DFT results

Q: What does r2SCAN give for InY2Si in P2_1/m?
A: The theoretical bandgap is 0.00 eV.

Task: estimate the r2SCAN result for HfCuTlS3 in Cmcm.
Answer: theoretical bandgap 1.04 eV

Task: estimate the optPBE-vdW result for TaPd in P4/nmm.
Answer: theoretical bandgap 0.00 eV

Q: What does PBEsol give for Sc6Mg2O in Fm-3m ((110) in-plane biaxial strain of -1.5%)?
A: The theoretical bandgap is 0.00 eV.

Q: What does G0W0@PBE give for orthorhombic silicon phosphide (after r2SCAN+rVV10 structural relaxation)?
A: The theoretical bandgap is 1.94 eV.
As measured, it has a band gap of 1.71 eV.

Q: What does HSE06 give for CsSrH2F in P4/mmm (at 1 GPa)?
A: The theoretical bandgap is 3.73 eV.

Q: What does HSE06 give for CuBiCaS3 in P2_1/m?
A: The theoretical bandgap is 1.97 eV.

Task: estimate the r2SCAN result for vanadium monosulfide in P6_3/mmc.
Answer: theoretical bandgap 1.20 eV

Q: What does r2SCAN give for AlCu2SrS4 in I-42m?
A: The theoretical bandgap is 0.00 eV.

Task: estimate the HSE06 result for a chemically disordered alloy of Cu2Zn0.25Mg0.75SiSe4 in Pmn2_1.
Answer: theoretical bandgap 1.98 eV

Q: What does GAM give for the (110) surface of Pb3Sn2S3Se2 in I4mm (5.9 Å film)?
A: The theoretical bandgap is 1.49 eV.

Q: What does HSE06 give for tellurium dioxide in Pmc2_1?
A: The theoretical bandgap is 4.31 eV.
Experimentally, TeO2 (α, P41212) has an optical gap of 3.75 eV.

Task: estimate the HSE06 result for SnAl2S4 in Cccm.
Answer: theoretical bandgap 2.65 eV

Task: estimate the PBEsol result for Ir2MgCa4ICl in I4/mcm.
Answer: theoretical bandgap 0.00 eV

Q: What does LDA give for InFe2U in Fm-3m?
A: The theoretical bandgap is 0.00 eV.

Q: What does HSE06 give for Al3Ga4P6As in R3m?
A: The theoretical bandgap is 2.06 eV.

Task: estimate the HSE06 result for SnMnSr in P4/nmm.
Answer: theoretical bandgap 0.18 eV

Task: estimate the HSE06 result for rhombohedral CsGeBr3 in R3m.
Answer: theoretical bandgap 2.23 eV

Task: estimate the r2SCAN+D3(BJ) result for 2H beta-gallium(II) selenide (pressurized to 1 GPa).
Answer: theoretical bandgap 1.37 eV
Experimentally, GaSe (P63/mmc) at ambient pressure has a band gap of 2.0 eV.

Q: What does r2SCAN give for SnGaAu4Mg2 in R-3m?
A: The theoretical bandgap is 0.00 eV.

Q: What does r2SCAN+rVV10 give for BaB2C5 in Amm2?
A: The theoretical bandgap is 0.00 eV.

Task: estimate the PBEsol+D3(BJ) result for Cu3AsSe4 in Pmm2.
Answer: theoretical bandgap 0.00 eV
Experiment gives Cu3AsSe4 (I-42m) a band gap of 0.88 eV (298 K).

Task: estimate the DD-RSH-CAM result for NaLaOSe in P4/nmm.
Answer: theoretical bandgap 4.33 eV

Q: What does PBEsol+DMFT give for Ba2V3O9 in P21 (-1% biaxial strain in the (001) plane)?
A: The theoretical bandgap is 0.84 eV.

Q: What does HSE06 give for Ni2ZrSb in P6_3/mmc?
A: The theoretical bandgap is 0.00 eV.

Q: What does HSE06 give for CdInF3 in Pm-3m (in the InZnF3 lattice)?
A: The theoretical bandgap is 3.79 eV.

Task: estimate the HSE06 result for Dy2O2I in P-3m1 (remark: 4f levels left out).
Answer: theoretical bandgap 0.00 eV

Task: estimate the HSE06 result for iron trifluoride in Fd-3m.
Answer: theoretical bandgap 4.87 eV

Q: What does GW (G0W0@r2SCAN) give for Ba4Nb2O9 in P63/m?
A: The theoretical bandgap is 5.66 eV.

Task: estimate the HSE06 result for WC-type niobium mononitride (+1.5% [1-100]/[0001] shear strain).
Answer: theoretical bandgap 0.00 eV
In experiments on unstrained NbN (δ, cubic, Fm-3m), the band gap is 0 eV (a metal, no gap).

Task: estimate the GW (G0W0@r2SCAN) result for MoCa3O6 in P2_1/c.
Answer: theoretical bandgap 4.27 eV

Q: What does HSE06 give for rhombohedral bismuth in R-3m (+0.75% uniaxial strain parallel to [11-20])?
A: The theoretical bandgap is 0.00 eV.
As measured, unstrained Bi (R-3m) has a smallest direct gap of 0.01 eV (semimetal, gap at L point, approximate).